Task: estimate the r2SCAN+rVV10 result for amorphous As5S85Se10 (remark: a learned potential made the glass; this method failed its lab check; its conductivities tend to be low).
Answer: Allen-Feldman thermal conductivity at 300 K 0.142 W/(m K) and thermal diffusivity at 300 K 0.108 mm²/s

Q: What does r2SCAN give for Cr4Se3S3 [R3] (at 600 K)?
A: The frequency below which heat is carried (50%) is 62 cm-1 and the frequency below which heat is carried (90%) is 124 cm-1.

Q: What does HSE06+SOC give for Sr2SnTe2S2 [No. 11]?
A: The undoped conductivity over relaxation time (600 K) is 0.00093 ×10¹⁸ per Ω m s and the undoped conductivity over relaxation time (900 K) is 0.029 ×10¹⁸ per Ω m s.

Q: What does HSE06 give for KMgBr2Cl [P21/m]?
A: The calculated band gap is 5.51 eV.

Task: estimate the r2SCAN result for a neutral Fe vacancy in FeCo6Al5 [No. 65] (Fe-rich limit) (remark: ends as Co on Fe's site beside a vacancy of Co).
Answer: unrelaxed formation energy 3.18 eV and change of net moment 1.2 μB

Q: What does r2SCAN+D3(BJ)-ATM give for a neutral C interstitial in Ca6Zn5Sn [No. 71] (relative to the pure elements, supercell of 24 atoms)?
A: The formation energy is 0.86 eV.

Q: What does r2SCAN give for the (10-10) face of LaCo6Si4 [No. 187] (outermost layer 2 Co, subsurface Si, Si, 2 Co and Co)?
A: The work function is 4.15 eV.

Task: estimate the r2SCAN result for MnPd3Cu2 [No. 65].
Answer: nearest neighbours (Pd–Cu) 2.58 Å and nearest neighbours (Mn–Pd) 2.62 Å

Q: What does r2SCAN give for the (102) face of BeAl2GeN4 [No. 121]?
A: The surface ionization energy is 5.33 eV.

Q: What does r2SCAN give for Ga3O3(AsO4) [No. 160]?
A: The highest phonon frequency is 1007 cm-1, the highest longitudinal phonon frequency at gamma is 1007 cm-1, the mean phonon frequency is 405 cm-1, the Debye temperature of the mean phonon frequency is 776 K, the widest phonon gap is 103 cm-1 and the zero point energy is 75.3 meV/atom.

Task: estimate the r2SCAN+U shifted to the HSE06 gap result for Sr4Fe4O11 [No. 65].
Answer: calculated onset above band gap 0.24 eV, onset of direct absorption at 10 per μm 2.12 eV and efficiency of an ideal solar cell 0.5 μm thick by direct absorption 21.2 %

Task: estimate the r2SCAN+rVV10 result for C10H4N4S2 [No. 14].
Answer: energy above hull 241 meV/atom, cohesive energy 5.47 eV/atom and density 1.80 g/cm³

Task: estimate the HSE06 result for ordered CeBr0.5Cl2.5 [No. 6].
Answer: calculated band gap 4.64 eV

Q: What does LDA give for substitutional Bi on the Mn site in rock salt MnN (1-in-16 replacement) (remark: not the ground state; doubtful)?
A: The net spin moment of the cell is 46.41 μB.

Task: estimate the r2SCAN result for Zr3RhAl3Si2 [No. 189].
Answer: resistivity times mean free path along worst axis 47.0 ×10⁻¹⁶ Ω m²

Measurements on BCl (P42/nmc) at ambient pressure find a highest zone-centre phonon of 1302 cm⁻¹ (Raman and infrared spectroscopy).
Task: estimate the LDA result for BCl [P42/nmc] (at 0.5 GPa) (remark: without LO-TO splitting).
Answer: highest zone-center phonon frequency 1402 cm-1

Q: What does PET-MAD-S 1.6 (machine-learned potential) give for ordered Ge0.8Sn0.2S0.2Se0.8 [No. 160] (remark: doubtful: it relaxed to a cell whose proportions differ from the given one's by over 8%)?
A: The lowest optical phonon at the zone centre (negative if imaginary) is 36.53 cm⁻¹.

Task: estimate the r2SCAN result for PbZr3O7 [No. 11].
Answer: mean electron effective mass 1.03 m_e

Q: What does r2SCAN+SOC give for MgAuO2 [No. 65] (remark: The undoped crystal's own electrons and holes change the coefficient by 10 μV/K or more up to 10²⁰ per cm³ at 300 K, up to 10²⁰ at 600 K and up to 10²¹ at 900 K, and the second set's often at heavier doping and lower temperature too. Those values, of which some even have their sign reversed, hang on the overlap, and on giving electrons and holes the same relaxation time. r2SCAN can close a real gap. HSE06 gives these bands a gap of 0.37 eV)?
A: The undoped conductivity over relaxation time (c, 300 K) is 33 ×10¹⁸ per Ω m s, the undoped conductivity over relaxation time (c, 600 K) is 43 ×10¹⁸ per Ω m s and the undoped conductivity over relaxation time (c, 900 K) is 58 ×10¹⁸ per Ω m s.

Task: estimate the r2SCAN+rVV10 result for AgBi2Te4 [No. 6].
Answer: calculated band gap 0.00 eV

Task: estimate the r2SCAN result for Au4GaBi2Sb [No. 10].
Answer: states at the Fermi level per eV per atom of its element (Au 5d) 0.095, states at the Fermi level per eV per atom of its element (Ga 4s) 0.073, states at the Fermi level per eV per atom of its element (Ga 4p) 0.45, states at the Fermi level per eV per atom of its element (Bi 6s) 0.020, states at the Fermi level per eV per atom of its element (Bi 6p) 0.61 and states at the Fermi level per eV per atom of its element (Sb 5s) 0.040

Task: estimate the r2SCAN+rVV10 result for the (0001) face of Pd3In [No. 194] (thickness t = 15.9 Å) (remark: doubtful).
Answer: density of states within about 0.2 eV of the Fermi level 0.653 states/eV per atom

Q: What does HSE12s give for Cu2GeSeS2 [No. 9]?
A: The volume is 19.7 Å³/atom.

Q: What does PBEsol+SOC give for Hf2S [No. 194]?
A: The electron phonon coupling lambda is 0.32, the three lowest branches share of lambda is 33 %, the superconducting temperature is 0.00 K, the superconducting temperature anisotropic is 0.00 K, the Sommerfeld coefficient with phonon enhancement is 4.5 mJ/(K² mol of formula units) and the states of both spins at Fermi level is 0.48 per eV per atom.

Q: What does r2SCAN+D3(BJ) give for an ultrathin sheet of PuI3 [No. 63] (1-layer-thick film)?
A: The surface ionization energy is 5.57 eV.

Q: What does r2SCAN give for TmZnGa [P63mc]?
A: The volume is 19.0 Å³/atom.

Q: What does r2SCAN+SOC give for RbK2CoO4 [No. 121]?
A: The orbital moments (spins along a, O) is 0.003 μB.

Q: What does PBEsol+DMFT at 600 K with a fixed double counting give for NbCrGe [No. 129] (double counting: fixed, bands: pbesol, kelvin: 600)?
A: The magnetic ions' share of the states at the poorer edge of the gap by DMFT, taken as 0 if there is no gap or a wide band sets it is 0.00 %.

Q: What does r2SCAN give for HfMnGa5 [No. 123]?
A: The bulk modulus is 97 GPa.

Task: estimate the PBEsol result for Ga3GeSe2 [No. 71].
Answer: density 6.234 g/cm³, mean distance to the nearest neighbour 2.662 Å, lattice constant a 3.678 Å, lattice constant b 5.384 Å, lattice constant c 11.83 Å and mean distance from the Ga site to its 6 nearest neighbours 2.696 Å

Q: What does r2SCAN+rVV10 shifted to the HSE06 gap give for C16H12FeO2Se [P-1]?
A: The refractive index at 589 nm (at 17° from c) is 1.72, the refractive index at 589 nm (at 38° from a) is 1.87 and the refractive index at 589 nm (at 53° from b) is 2.32.

Q: What does PET-OMat-S (machine-learned potential) give for CaPtSi3 [No. 65]?
A: The lowest optical phonon at the zone centre (negative if imaginary) is -122.8 cm⁻¹.